Crystal & Symmetry & System & Functional & Remark & Result & expt. \\
\hline
hexagonal PbCuPr & P6$_3$/mmc, #194 & - & r²SCAN & 4f levels left out & energy above hull 46 meV/atom; states at Fermi level 0.24 per eV per atom; unenhanced Sommerfeld coefficient 1.68 mJ/(mol K²); density 9.15 g/cm³; formation energy with spin-orbit coupling -0.496 eV/atom & - \\
rhombohedral PaEuP$_2$ & R$\bar{3}$m, #166 & - & r²SCAN & - & energy above hull 6 meV/atom; cohesive energy 5.34 eV/atom; states at Fermi level 0.87 per eV per atom; unenhanced Sommerfeld coefficient 8.16 mJ/(mol K²); density 7.67 g/cm³; formation energy with spin-orbit coupling -1.539 eV/atom & - \\
trigonal Ga$_3$Mn$_2$ & P$\bar{3}$m1, #164 & -3.6% biaxial strain in the (0001) plane, other dimensions held & PBEsol+DMFT & - & electronic heat capacity coefficient γ 79.70 mJ/(mol K²) & - \\
tetragonal BiSn$_2$Ga & I$\bar{4}$2d, #122 & - & r2SCAN+rVV10, quasi-harmonic to first order, at constant pressure, with the electrons' part, if any & - & heat capacity at constant pressure at 300 K by r2SCAN 97.2 J/(mol K) & - \\
monoclinic AlZnAu$_4$ & C2/c, #15 & - & r²SCAN & - & energy above hull 51 meV/atom; cohesive energy 3.33 eV/atom; states at Fermi level 0.26 per eV per atom; unenhanced Sommerfeld coefficient 3.72 mJ/(mol K²); density 14.26 g/cm³; formation energy with spin-orbit coupling -0.207 eV/atom & - \\
tetragonal RhRuEuGe$_2$ & I$\bar{4}$m2, #119 & - & r²SCAN & - & energy above hull 0.0 meV/atom; cohesive energy 5.11 eV/atom; states at Fermi level 0.61 per eV per atom; unenhanced Sommerfeld coefficient 7.15 mJ/(mol K²); density 9.04 g/cm³ & - \\
BaLaCuO4 & I4mm & - & PBEsol+DMFT & - & electronic heat capacity coefficient γ 5.915 mJ/(mol K²) & - \\
rhombohedral Al$_8$C$_3$N$_4$ & R$\bar{3}$m, #166 & - & r²SCAN & - & volume at 300 K 11.11 Å³/atom; density at 300 K 3.07 g/cm³; static bulk modulus 184 GPa; bulk modulus at 0 K 179 GPa; bulk modulus at 300 K 178 GPa; heat capacity at constant pressure at 300 K 244 J/(mol K) & volume 10.93 Å³/atom (diffraction), density 3.05 g/cm³ \\